Calculated properties

With HSE12s, we obtain for monoclinic Zr4Ti4CN (C2/m) an average DOS within approximately ±0.2 eV of the Fermi level of 0.752 states/eV per atom.
With r2SCAN+rVV10, we obtain for rhombohedral YTlTe2 (R-3m) an average on-site force constant of Tl of 25 N/m, an average on-site force constant of Y of 94 N/m and an average on-site force constant of Te of 73 N/m.
Calculations on hexagonal Ni7Pt (P-6m2) with PBEsol+DMFT yield a largest paramagnetic-state d-shell local moment at long times of 0.440 Bohr magnetons, a largest unscreened (instantaneous) d-shell local moment of 1.049 Bohr magnetons and a m*/m_band of 2.250.
With r2SCAN+U, we obtain for ZnNiF5 (C2/c) (remark: elastically unstable) a C11 of 165 GPa, a C12 of 18.0 GPa, a C13 of 52.6 GPa, a C22 of 162 GPa, a C23 of 62.0 GPa and a C33 of 123 GPa.
Calculations on trigonal ordered In0.25Ga0.75Te0.75S0.25 (P3m1) ((0001)-plane biaxial strain: +1%) with LDA yield a calculated minimum direct band gap of 0.299 eV.
With r2SCAN+rVV10, we obtain for C6H9NO6 (Cc) a C11 of 29.4 GPa, a C12 of 26.5 GPa, a C13 of 13.0 GPa, a C22 of 38.1 GPa, a C23 of 16.6 GPa and a C33 of 30.5 GPa.
Calculations on C replacing O in B-type Y2O3 (Wyckoff position 2a at (0, 0, 0), chemical potentials most favourable to the defect) with r2SCAN with HSE06 band edges yield a formation energy for E_F in the middle of the band gap of 3.03 eV.
Calculations on monoclinic InBe2RbF8 (C2/m) with r²SCAN yield an energy separation between the two highest valence bands of 0.00 eV.
With HSE, we obtain for triclinic CrPdF6 (P-1) a calculated energy band gap of 2.30 eV.
Calculations on monoclinic La2SiO5 (C2/c) with r²SCAN yield a La root mean square displacement (1D RMSD) at 298 K of 0.087 angstrom, a Si root mean square displacement (1D RMSD) at 298 K of 0.081 angstrom and an O root mean square displacement (1D RMSD) at 298 K of 0.113 angstrom.
Calculations on lonsdaleite Si (shear strain of +4.5% between the [1-100] and [0001] directions) with modified Tersoff (force field) (remark: without LO-TO splitting) yield an ω_max(Γ) of 625 1/cm. In the lab, unstrained Si (4-layer polytype, P63/mmc) shows a highest zone-centre phonon of 516 cm⁻¹ (powder, Raman at room temperature).
Calculations on trigonal Sr2BaO3 (P-3m1) with r²SCAN yield a distance to the convex hull of 20 meV/atom, a cohesion energy of 5.24 eV per atom and a calculated density of 5.40 g/cm^3.
With r²SCAN, we obtain for orthorhombic HfC2N4 (Pbcn) an E_form of -0.63 eV per atom.
With r2SCAN+rVV10, we obtain for rhombohedral Hf3Li2Te7 (R3) a V/N of 28.9 A^3/atom.
With r²SCAN, we obtain for TiTaCrRh (P4mm) a ρλ along the worst axis of 38.1 ×10⁻¹⁶ Ω m².
With r2SCAN+D3(BJ), we obtain for tetragonal In2HgTe4 (P-42m) a V/N of 35.4 A^3/atom. As measured, In2HgTe4 (I-4) has a volume of 33.81 Å³/atom (diffraction).
With r²SCAN, we obtain for orthorhombic Ag2O3 (Fdd2) a distance from Ag to its farthest first-shell neighbor of 2.047 angstrom.
With r2SCAN+rVV10 shifted to the HSE06 gap, we obtain for monoclinic Sn2PuTlBr8 (P2/m) a calculated optical absorption onset relative to E_g of 0.80 eV, a photon energy at which the direct absorption coefficient reaches 10 μm⁻¹ of 4.44 eV, a direct-transition absorption coefficient α(589 nm) of 0.00 per μm and an ideal solar cell efficiency η (thickness L = 0.5 μm, direct absorption) of 2.9 %.
With HSE06+SOC, we obtain for p-type transport in spinel Al2ZnSe4 a largest ratio of power factor to scattering time at 300 K of 38 ×10¹⁰ W/(m K² s), a largest ratio of power factor to scattering time at 600 K of 63 ×10¹⁰ W/(m K² s) and a largest ratio of power factor to scattering time at 900 K of 76 ×10¹⁰ W/(m K² s).
Calculations on damiaoite (In2Pt) with r²SCAN yield a λ_e-ph of 0.34, a proportion of the total e-ph coupling strength λ carried by the three lowest-lying branches of 49 %, a SC transition temperature (Tc) of 0.00 K, an anisotropic superconducting transition temperature of 0.00 K, an electronic specific heat coefficient γ including electron-phonon enhancement of 3.5 mJ/(K² mol of formula units) and a sum of the spin-up and spin-down DOS at the Fermi energy of 0.37 per eV per atom.
Calculations on orthorhombic Au7Pd2Mg2 (Immm) with r²SCAN yield a ρλ along the worst axis of 20.7 ×10⁻¹⁶ Ω m².
With r2SCAN+U, we obtain for rhombohedral Al2Ni2NaGe2SbO12 (R3) an E_form of -2.05 eV per atom.
With r2SCAN+rVV10, we obtain for triclinic Nb6SI9 (P-1) a distance to the convex hull of 0.0 meV/atom, a cohesion energy of 4.24 eV per atom, a calculated density of 5.70 g/cm^3 and a formation energy per atom including spin-orbit coupling of -0.682 eV per atom.
Calculations on Ga vacancy in InGa2N3 (Cmc21) (in equilibrium with the phases into which the crystal would decompose) with r2SCAN with HSE06 band edges (remark: further charges may be stable) yield a defect formation energy at the valence band maximum (q = +3) of 3.48 eV, a defect formation energy at the valence band maximum (q = +2) of 4.13 eV, a defect formation energy at the valence band maximum (q = +1) of 5.18 eV, a defect formation energy at the valence band maximum (q = 0) of 6.39 eV, a defect formation energy at the valence band maximum (q = -1) of 7.78 eV and a defect formation energy at the valence band maximum (q = -2) of 9.57 eV.